Simulation summary

Q: What does HSE06 give for Al2SSe2 (Cc, no. 9)?
A: The lattice constant a is 11.69 Å, the lattice constant b is 6.646 Å, the lattice constant c is 7.351 Å, the density is 3.318 g/cm³, the mean distance to the nearest neighbour is 2.278 Å and the β of the conventional cell is 121.2 °.

Q: What does PBEsol give for Zr8HgY7N16 (P-1, no. 2)?
A: The shear modulus is 138 GPa and the Young's modulus is 341 GPa.

Task: estimate the r2SCAN result for Cu3YO4 (Pm-3n, no. 223).
Answer: bulk modulus 178 GPa

Task: estimate the MACE-MPA-0 (machine-learned potential) result for CoFeRu4Sc6 (P4/mmm, no. 123) ((1+1) SL).
Answer: bulk modulus 125 GPa

Task: estimate the r2SCAN result for ZnTi3 (Pmmn, no. 59).
Answer: mean Bader basin volume (Ti) 14.7 Å³ and mean Bader basin volume (Zn) 20.8 Å³

Q: What does optB86b-vdW give for hexagonal LaBr3 (P63/m, no. 176)?
A: The calculated band gap is 3.01 eV.
In experiments on it, the band gap is 5.9 eV.

Task: estimate the r2SCAN result for Mg4NiAg2 (R-3m).
Answer: permittivity at 633 nm (ε1) -12 and permittivity at 633 nm (ε2) 15

Q: What does TM give for Si2GeSn (R-3m, no. 166)?
A: The density of states within about 0.2 eV of the Fermi level is 0.048 states/eV per atom.

Q: What does r2SCAN give for InPt2Pu2 (P4/mbm, no. 127)?
A: The shear modulus is 35.8 GPa, the Young's modulus is 96.1 GPa, the Poisson ratio is 0.34, the density is 14.5 g/cm³, the hydrostatic bulk modulus is 100 GPa and the universal anisotropy index is 0.36.

Task: estimate the r2SCAN result for ScLa3O6 (R-3, no. 148) (T/K = 300).
Answer: lattice thermal conductivity (a) 5.6 W/(m K), lattice thermal conductivity (b) 5.6 W/(m K) and lattice thermal conductivity (c) 4.9 W/(m K)

Task: estimate the r2SCAN result for the Li 1s level in Nb3TaLi4O12 (R3, no. 146) (reference: lithium, in space group 229).
Answer: binding energy from the valence band top 52.42 eV, binding energy shift -2.28 eV, initial state part of the shift -4.53 eV and screening part of the shift 2.25 eV

Q: What does r²SCAN+U give for NiSr3TlO6 (C2/c, no. 15)?
A: The Curie Weiss temperature is 5.2 K.